Computed values

Calculations on AlB2-type VB<sub>2</sub> with optB88-vdW yield a cell length a of 2.992 Å and a c lattice constant of 3.046 Å. When VB2 (P6/mmm) is measured, a = 3, c = 3.1 Å (hexagonal).

With vdW-DF2, we obtain for KZn₄(BO₃)₃ (space group P2/c) a cell length a of 7.058 Å, a lattice parameter b of 5.102 Å, a c lattice constant of 12.790 Å and an angle β between lattice vectors a and c of 93.38 deg.

Calculations on substitutional Ga on the Sn site (Ga<sub>Sn</sub>) in Pb<sub>4</sub>SnSeTe<sub>4</sub> (space group R-3m) (site fraction 1/4) with r²SCAN yield a cell length a of 4.517 Å, a c lattice constant of 55.83 Å, an average nearest-neighbor distance at the 6-coordinate dopant site of 3.126 Å and a change in cell volume per atom of -1.070 %.

Calculations on CsCl-type RuAl with GGA-PBEsol yield a cell length a of 2.976 Å. Experiment gives it a = 2.992 Å (quoted from Fleischer et al.).

Calculations on ZrV<sub>2</sub>O<sub>7</sub> (space group Pa-3) with HSE yield a cell length a of 8.888 Å. As measured, ZrV2O7 (Pa-3) has a = 8.752 Å (cubic, ceramic, 298 K, X-ray diffraction).

With r²SCAN, we obtain for calcite-type ZnCO<sub>3</sub> (pressurized to 3 GPa) a cell length a of 4.629 Å, a c lattice constant of 14.77 Å, a crystallographic density D<sub>x</sub> of 4.557 g cm⁻³, an average nearest-neighbour interatomic distance of 1.444 Å, a minimum first-shell coordination distance d<sub>min</sub> of C of 1.283 Å and a d<sub>max</sub> from C to its first coordination shell of 1.283 Å. When ZnCO3 (R-3c) at ambient pressure is measured, the density is 4398 kg/m³ (293 K). When ZnCO3 (calcite type (smithsonite), R-3c) at ambient pressure is measured, a = 4.653, c = 15.025 Å (299 K, X-ray diffraction).

Calculations on TiOCl (space group Pmmn) (-2.25% uniaxial strain along [010]) with r2SCAN+D3(BJ) yield a cell length a of 3.238 Å, a lattice parameter b of 3.899 Å, a c lattice constant of 7.535 Å, a crystallographic density D<sub>x</sub> of 3.467 g cm⁻³, an average nearest-neighbour interatomic distance of 2.103 Å and a minimum first-shell coordination distance d<sub>min</sub> of Ti of 1.954 Å. Measurements on TiOCl (orthorhombic undistorted, Pmmn) find a = 3.786, c = 8.045 Å (diffraction, on the paper's own axes). Measurements on unstrained TiOCl (Pmmn) find a density of 3.14 g/cm³ (298 K).

With HSE, we obtain for TlHBr<sub>2</sub> (space group I4/mcm) a cell length a of 7.501 Å, a c lattice constant of 8.382 Å, a crystallographic density D<sub>x</sub> of 5.144 g cm⁻³, an average nearest-neighbour interatomic distance of 2.152 Å and a minimum interatomic distance of 1.699 Å.